Simulation summary

## B1 BaTe
rev-vdW-DF2 results
G$_{VRH}$: 17.69 GPa
modulus of elasticity (Hill average): 44.46 GPa
C$_{11}$: 75.74 GPa
C$_{12}$: 7.80 GPa
C$_{44}$: 11.07 GPa

## B$_{2}$O$_{3}$ (space group #5)
r2SCAN+rVV10 results
mass per unit volume: 1.70 g cm⁻³
ΔE vs. competing phases: 60 meV/atom
cohesive energy: 6.75 eV atom⁻¹
observed: B2O3 (amorphous): density = 1.81 g/cm³ (298 K); B2O3 (phase not stated): cohesive energy = 6.467 eV per atom (heats of formation)

## MoVS$_{4}$ (space group #164), point defect v$_\text{S}^{×}$ (site 4 of 4), 48-atom cell, from the pure elements
MACE-MPA-0 (machine-learned potential) results
remark: doubtful: it includes the strain energy of another functional's geometry
E$_{form}$: 2.17 eV

## ε-TaN (space group #189), at 9 GPa
PBE results
density of states N(E) averaged over approximately E$_{F}$ ± 0.2 eV: 0.088 states/eV per atom

## CrSbF8 (space group Cmcm)
r2SCAN+U results
remark: the magnetic order is undecided
total magnetic moment per atom: 0.30 μB/atom

## SrCaRh4 (space group F-43m)
anisotropic Eliashberg theory in r2SCAN results
anisotropic Migdal–Eliashberg critical temperature T$_{c}$ calculated with r²SCAN: 17.5 K

## Tl$_{2}$Mn$_{2}$ThSe$_{5}$ (space group #12)
r2SCAN results
ΔE$_{f}$: -1.12 eV atom⁻¹

## tetragonal YC2 (space group I4/mmm), -1% uniaxial strain along [001]
PET-OMat-S (machine-learned potential) results
lowest zone-center optical phonon frequency (negative if imaginary): 314.0 1/cm

## Zr3Cd (space group Pm-3m)
r2SCAN results
theoretical energy band gap: 0.00 eV

## 4Hb-TaSe$_{2}$ (space group #194), atomically thin sheet, 3 layers
PBE+D3(BJ) results
remark: doubtful
cleavage energy E$_{cl}$: 0.68 J/m^2

## SrMg$_{2}$As$_{2}$ (space group #164), temperature: 300, grain: 50
Boltzmann equation in PET-MAD, on a structure that the potential relaxed and DFT didn't results
mean lattice thermal conductivity κ$_{L}$ at 300 K (BTE, machine learning potential): 7.17 W m-1 K-1
lattice thermal conductivity along the most conductive direction at 300 K from the Boltzmann transport equation with a machine-learned potential: 7.46 W m-1 K-1
MLIP-BTE phonon thermal conductivity at 300 K, minimised over all directions: 6.59 W m-1 K-1
κ$_{L}$,max/κ$_{L}$,min at 300 K (MLIP, BTE): 1.13
Tr(κ$_{L}$)/3 of the isotope-pure crystal at 300 K from the phonon Boltzmann equation with an ML interatomic potential: 7.25 W m-1 K-1
phonon ⟨Γ/ω⟩ at 300 K (MLIP, BTE): 1.1 %

## KNaTiO$_{3}$ (space group #15)
r2SCAN results
total magnetic moment per atom: 0.00 μB/atom

## cubic PdSe$_{2}$, point defect Se$_\text{Pd}^{×}$, 24-atom cell
PBE results
density of states N(E) averaged over approximately E$_{F}$ ± 0.4 eV: 0.548 states/eV per atom

## HgSe (space group #148)
r2SCAN+rVV10 results
mass per unit volume: 7.08 g cm⁻³
cohesive energy: 1.87 eV atom⁻¹
observed: HgSe (F-43m): cohesive energy = 344 kJ/mol (heats of formation); HgSe (sphalerite, F-43m): density = 8.25 g/cm³

## VCoGe (space group #62)
r2SCAN results
mass per unit volume: 7.81 g cm⁻³
cohesive energy: 4.70 eV atom⁻¹

## SrNiPdAs$_{2}$ (space group #139)
r2SCAN+rVV10, from the Fermi surface results
directionally averaged Drude plasma energy: 3.69 eV

## beta-CaAlF$_{5}$
DD-r2SCANH results
theoretical energy band gap: 13.72 eV

## h-ZrRuP
r2SCAN+rVV10, from the Fermi surface results
directionally averaged Drude plasma energy: 2.95 eV

## ZnInSnN3 (space group C222)
HSE06 with spin-orbit coupling results
theoretical energy band gap: 0.89 eV

## PbLa$_{2}$S$_{4}$ (space group #122)
r2SCAN results
mass per unit volume: 5.95 g cm⁻³
ΔE vs. competing phases: 14 meV/atom
cohesive energy: 5.19 eV atom⁻¹

## La$_{3}$Ag$_{3}$Sb$_{4}$ (space group #220)
r2SCAN results
atomic volume: 26.8 Å³ per atom

## PbMgO$_{3}$ (space group #148)
r2SCANh results
total magnetic moment per atom: 0.00 μB/atom

## Pb$_{2}$InSbO$_{6}$ (space group #146)
r2SCAN results
electron DOS mass: 0.60 m₀
m*$_{e}$ along the lightest axis: 0.46 m₀
heaviest principal electron mass: 0.68 m₀
energy separation to the next conduction band at the CBM: 4.25 eV
hole DOS mass: 6.27 m₀
hole effective mass in the lightest direction: 1.40 m₀

## marcasite-type RuAs$_{2}$ (space group #58), at 2 GPa
PET-OMat-S+D3(BJ) (machine-learned potential) results
average lattice thermal conductivity at 300 K: 37.39 W m-1 K-1
orientation-averaged phonon thermal conductivity at 300 K for isotopically pure material: 39.70 W m-1 K-1
observed: RuAs2 (Pnnm) at ambient pressure: thermal conductivity = 16 W/(m K) (polycrystal, 295 K, laser flash)